Fe5NiSi2 (space group P-4m2) by r2SCAN → total magnetic moment per atom 1.47 μ_B/atom
Ca3WO6 (space group C2/m) by PET-MAD-S 1.6+D3(BJ) (machine-learned potential) → bulk modulus 133 GPa
ScTiSnN (space group P-3m1) by HSE06 (remark: without LO-TO splitting) → maximum zone-center phonon frequency (no LO-TO splitting) 553 1/cm
Li2Ag3Zn2AlF12 (space group I41/a) by a hybrid's calculation of manganese's light (HSE06 ΔSCF on r²SCAN+U's structure, scaled to measurement) → Mn²⁺ emission energy 2.15 eV
1T-SnSe2(0001), outermost layer Se, subsurface Sn, from the bulk band edges by HSE06 → CBM depth below vacuum 5.19 eV [observed: SnSe2 (P-3m1): surface electron affinity = 5.18 eV (n-type)]
F-43m TiCoSb(110) on P2/c ScTaO4(110), fit 2 by r²SCAN+rVV10 → interfacial work of separation 1.34 J m-2, minimum distance across the interface d_min 1.91 angstrom, interface dipole barrier 0.661 eV
Fr2AsOF5 (space group I4mm), -0.8% [110] uniaxial strain by PET-MAD-S 1.6 (machine-learned potential) → volume per atom 21.1 Å³ per atom
Ga (space group Cmcm) by rev-vdW-DF2 → DOS within ~0.2 eV of EF 0.384 states/eV per atom, avg. Fermi velocity vF 13.35 10⁵ m/s
Y4GeTeS2 (space group P2/m) by r2SCAN → imaginary part of the dielectric constant due to interband transitions at 3 eV 6.6, imaginary part of the dielectric constant due to interband transitions at 5 eV 7.1
RbTl2Rh3F12 (space group R-3m) by HSE06 → computed VBM–CBM gap 3.24 eV
Mg2Au2Ga3 (space group C2/m) by r2SCAN → N(EF) with SOC 0.27 per eV per atom
KAlP2S6 (space group Fdd2) by r²SCAN+rVV10 → energy above hull (E_hull) 7 meV per atom, cohesive energy per atom 3.81 eV per atom, calculated density 2.08 g cm⁻³
Ba3Ir2O9 (space group R-3c), T = 300 K by r2SCAN → phonon frequency below which 50% of the heat is carried 45 1/cm, phonon frequency below which 90% of the heat is carried 141 1/cm
MgCd2HgSe4 (space group Amm2) by r2SCAN (remark: without LO-TO splitting) → maximum zone-center phonon frequency (no LO-TO splitting) 276 1/cm
FeSbO4 (space group Cmmm), element: Fe by PBEsol+U+V (U and V by linear response) → largest atomic magnetic moment from PBEsol+U+V 3.96 Bohr magnetons
RbLi2Sb (space group R-3m) by PBEsol+D3(BJ) → lowest ω_opt(Γ) (< 0 if imaginary) 56.39 1/cm
CoPdRh2O6 (space group Cmmm) by r²SCAN+U → n(Co 3d) per atom summed over filled states 7.2, centre of gravity of the occupied Co 3d states with respect to the Fermi energy -3.53 eV, n(Pd 4d) per atom summed over filled states 8.3, centre of gravity of the occupied Pd 4d states with respect to the Fermi energy -2.88 eV, n(Rh 4d) per atom summed over filled states 7.0, centre of gravity of the occupied Rh 4d states with respect to the Fermi energy -2.97 eV
Tl6CdI2Br6 (space group Fm-3m) by r²SCAN+rVV10 → n(Tl 6s) per atom summed over filled states 2.0, occupied Tl 6s band center relative to the valence band maximum -4.02 eV, n(Tl 6p) per atom summed over filled states 0.8, n(Cd 4d) per atom summed over filled states 10, occupied Cd 4d band center relative to the valence band maximum -7.85 eV, n(I 5p) per atom summed over filled states 5.2
K2Tm(CO3)(PO4) (space group P21/m) by r2SCAN → m*_DOS (electrons) 0.59 mₑ, effective conduction band density of states (300 K) 1.1e+19 cm^-3, E_CB2 − E_CB1 1.17 eV
PtAlTaO6 (space group P42nm) by r2SCAN → optical dielectric constant 5.78, phonon contribution to the static permittivity 10.3, index of refraction 2.40, double refraction 0.166, normal-incidence reflectance below the band gap 0.170, αe 13.9 Å³ per formula unit
ZrTe3 (001) (P21/m)/CdTe (110) (F-43m) interface by r²SCAN+rVV10 → minimum distance across the interface d_min 3.68 angstrom, interface dipole barrier 0.01 eV
zincospiroffite (Zn2Te3O8), (001) slab, outermost layer O, subsurface Te, from the bulk band edges by r2SCAN → CBM depth below vacuum 2.24 eV
CoAl (110)/Ta-terminated Ta2N (0001) by r²SCAN+rVV10 → interfacial work of separation 4.88 J m-2, work of adhesion (lesser of the work of separation and twice the metal surface energy) 4.88 J m-2, vertical distance across the interface 2.22 angstrom
Bi2Si3O9 (space group P63/m) by r2SCAN → computed direct band gap 4.213 eV
MnRhAs (space group P-62m) by r2SCAN → unscreened Drude plasma energy 2.44 eV, minimum Drude plasma frequency over polarization directions 2.32 eV, lowest plasmon energy 20.70 eV, percentage of solar radiation absorbed by an opaque slab 48 %, visible light transmittance of a 10 nm film 25 %, energy width ΔE of the hyperbolic window 0.00 eV
BaZn2AlSn (space group I4mm) by optPBE-vdW → volume per atom 25.0 Å³ per atom
CaW2Al4 (space group I4/mmm) by r2SCAN → spectral reflectance R(λ) at 450 nm 43 %, spectral reflectance R(λ) at 550 nm 45 %, spectral reflectance R(λ) at 633 nm 46 %, spectral reflectance R(λ) at 650 nm 46 %
Co3Ni2Si5 (space group P4/mmm) by PET-OMat-S (machine-learned potential) → E_form -0.36 eV per atom
LaAlO3/LaAl0.75Y0.25O3 interface, strained to LaAlO3 (001) by a dielectric-dependent hybrid with spin–orbit coupling → valence band offset Ev(first layer) − Ev(second layer) -0.242 eV, computed Eg(first layer) 5.68 eV, computed Eg(second layer) 5.79 eV
FeSn8 (space group P-62m) by PBEsol (remark: without LO-TO splitting) → maximum zone-center phonon frequency (no LO-TO splitting) 205 1/cm
Rb2Au12Sn7 (space group P-6) by r2SCAN → total magnetic moment per atom 0.00 μ_B/atom
NiPt3(100) (space group P4/mmm), outermost layer NiPt, subsurface 2 Pt by r2SCAN → WF 4.78 eV